Computed values

## CsSrVI₆ (C2)
r²SCAN+U+rVV10 results
energy above hull: 94 meV/atom
density: 3.93 g/cm³
formation energy with spin-orbit coupling: -1.221 eV/atom

## rock-salt MgO(100)/trigonal La₂O₂Se(0001)
r²SCAN+rVV10 results
work of separation: 0.633 J/m²
shortest distance across: 2.19 Å
interface dipole: 0.0630 eV

## Ba₈Rh₃Ag₂ (C2/m)
r2SCAN results
mean Bader charge (Ba): 0.96 e
mean Bader charge (Rh): -1.74 e
mean Bader charge (Ag): -1.19 e

## Mn₃RhAl₄ (P2/m)
r2SCAN results
field gradient Vzz (Rh): -3.80 ×10²¹ V/m²
field gradient's asymmetry (Rh): 0.93

## rhombohedral Sb2Te3 (R-3m), Mg on Sb's site, in the growth that favours it most
r²SCAN+rVV10 with HSE06 band edges results
formation energy with Fermi level at valence band top (charge 0): 0.02 eV
formation energy with Fermi level at valence band top (charge -1): 0.02 eV

## Au₄In₂AlSn₃ (P3m1)
r2SCAN results
absorption of a small sphere in water (400 to 700 nm): 10 μm²/μm³
absorption of a small sphere in water (700 to 1350 nm): 2.8 μm²/μm³

## RbHSO4 (P21/c)
r2SCAN results
electron density of states mass: 0.53 m_e
effective density of conduction states at 300 K: 9.6e+18 per cm³
distance to the next conduction band: 0.80 eV
hole density of states mass: 21 m_e
effective density of valence states at 300 K: 2.4e+21 per cm³
distance to the next valence band: 0.00 eV

## dicalcium nitride (Ca₂N) (Fd3̄m)
r2SCAN results
sunlight absorbed by an opaque piece: 65 %
daylight through a 10 nm film: 69 %
mean interband ε2 from 800 to 2500 nm: 13

## bcc Na(100)/ε-Cu₁₅Si₄(100)
r²SCAN+rVV10 results
work of separation: 1.31 J/m²
shortest distance across: 2.70 Å
contact potential: -2.03 eV

## CaBi(BO3)2 (R-3)
r2SCAN results
electron mass (in the ab plane): 1.2 m_e
electron mass (along c): 28 m_e

## Ti₇Al₆ (R3̄m)
r2SCAN results
shear modulus: 81.4 GPa
Young's modulus: 197 GPa
Poisson ratio: 0.21
density: 3.86 g/cm³
hydrostatic bulk modulus: 114 GPa
universal anisotropy index: 0.08

## RbLiTlSe₂ (C2/m)
r²SCAN+rVV10 results
mean Bader basin volume (Rb): 30.6 Å³
mean Bader basin volume (Li): 4.2 Å³
mean Bader basin volume (Tl): 30.6 Å³
mean Bader basin volume (Se): 43.0 Å³

## magnesium aluminate (MgAl₂O₄) (Cm)
r2SCAN results
energy above hull: 25 meV/atom
cohesive energy: 6.12 eV/atom
density: 3.59 g/cm³
experiment: MgAl2O4 (Fd-3m): cohesive energy 6.101 eV per atom; MgAl2O4 (spinel, Fd-3m): density 3.58 g/cm³ (transparent ceramic)

## tetragonal Ga₂AsP(100) [zincblende (110)]/cubic ZnS(110)
r²SCAN+rVV10 results
work of separation: 1.69 J/m²
shortest distance across: 2.32 Å
interface dipole: -0.0171 eV

## Rb₃CmP₂S₈ (P2₁)
r²SCAN+rVV10 results
mean Bader basin volume (Rb): 27.7 Å³
mean Bader basin volume (Cm): 19.3 Å³
mean Bader basin volume (P): 9.8 Å³
mean Bader basin volume (S): 31.0 Å³

## Li₇TaO₆ (R3), (101̄0)-plane biaxial strain: -0.5%
r²SCAN-L results
remark: doubtful
mean electron effective mass: 2.70 m_e

## tetragonal TeO₂(100)/orthorhombic GeSe(100)
r²SCAN+rVV10 results
work of separation: 0.355 J/m²
shortest distance across: 3.10 Å
interface dipole: 0.246 eV

## K3SbTe4 (I-43m)
r²SCAN+rVV10 results
energy above hull: 20 meV/atom
cohesive energy: 2.76 eV/atom
density: 4.14 g/cm³
formation energy with spin-orbit coupling: -0.809 eV/atom

## Mg₄Rh₂Bi₅ (P2/m)
r2SCAN results
formation energy: -0.22 eV/atom

## Co₃CuInBi (P3m1)
PBEsol results
volume: 14.0 Å³/atom

## AgSbO(SeO₃)₂ (Cmcm), (1 1 0) surface plane, outermost layer O, subsurface a half-occupied layer of Ag, Se and 3 O, from the bulk band edges
HSE06 results
surface ionization energy: 7.00 eV

## boron nitride (BN) (R3m)
PBEsol results
lowest optical phonon at the zone centre (negative if imaginary): 286.5 cm⁻¹
mean electronic relative permittivity: 4.654
long-wavelength refractive index (mean over directions): 2.157
birefringence (extraordinary less ordinary index): 0.019
experiment: BN (4-coordinated): refractive index 2.117 (at 589 nm); BN (hexagonal layered (hBN), P63/mmc): size of the birefringence 0.9 (single crystal, at 250 nm, optically negative, imaging spectroscopic ellipsometry); BN (phase not stated): electronic permittivity 4.5

## C₁₄H₁₃NO₃S (P1̄)
r²SCAN+rVV10 results
electron density of states mass: 6.4 m_e
effective density of conduction states at 300 K: 4e+20 per cm³
distance to the next conduction band: 0.38 eV
hole mass: 25 m_e
hole density of states mass: 11 m_e
effective density of valence states at 300 K: 9.8e+20 per cm³

## Cu₂GeTeS₂ (Imm2), (0 1 0) surface plane, outermost layer Cu, subsurface S, from the bulk band edges
r2SCAN results
surface electron affinity: 4.23 eV

## Sr2NI (R-3m), holes
HSE06 + SOC results
remark: The holes are so heavy that they may hop rather than move in bands, which the calculation assumes
Seebeck coefficient at 300 K (doping 1e+18 per cm³): 838 μV/K
Seebeck coefficient at 300 K (doping 1e+19 per cm³): 640 μV/K
Seebeck coefficient at 300 K (doping 1e+20 per cm³): 441 μV/K
Seebeck coefficient at 300 K (doping 1e+21 per cm³): 242 μV/K

## zirconium ditelluride (ZrTe₂) (C2/m), (1 0 0) surface plane, slab thickness = 9.5 Å
HSE06 results
remark: doubtful: it includes the strain energy of another functional's geometry
surface energy: 0.42 J/m2

## Cu₂NiO₄ (C2/c), (0 2 1) surface plane, outermost layer a half-occupied layer of O, subsurface a half-occupied layer of Cu, a half-occupied layer of O and O
r²SCAN+U results
moment within spheres of topmost atoms (Ni): 1.59 μB

## AgIn2SbTe2 (Cmc21), F on Te's site
HSE06 results
remark: further charges may be stable
transition level above valence band (+1/-1): 0.09 eV
transition level below conduction band (+1/-1): 0.38 eV

## lanthanum copper oxysulfide (LaCuOS) (P4/nmm), Mg substituting for La (MgLa)
HSE06 results
transition level above valence band (0/-1): 0.04 eV
transition level below conduction band (0/-1): 2.85 eV

## Ru₃Al₂Si (P4/mmm), lattice fixed to that of Co₃Al₂Si
r2SCAN results
mean distance to the nearest neighbour: 2.412 Å
mean distance from the Ru site to its first shell of neighbours: 2.551 Å

## InPSe₃S (P1)
r²SCAN + SOC results
undoped conductivity over relaxation time (best conducting, 900 K): 3.3e-05 ×10¹⁸ per Ω m s
undoped conductivity over relaxation time (second, 900 K): 2.5e-05 ×10¹⁸ per Ω m s
undoped conductivity over relaxation time (third, 900 K): 2e-05 ×10¹⁸ per Ω m s

## cubic SrF₂(110)/bcc Nb(110)
r²SCAN+rVV10 results
remark: an idealized interface; this method failed its lab check
inverse interface capacitance with frozen ions: -1.5 m²/F
added equivalent oxide thickness with frozen ions: -0.5 Å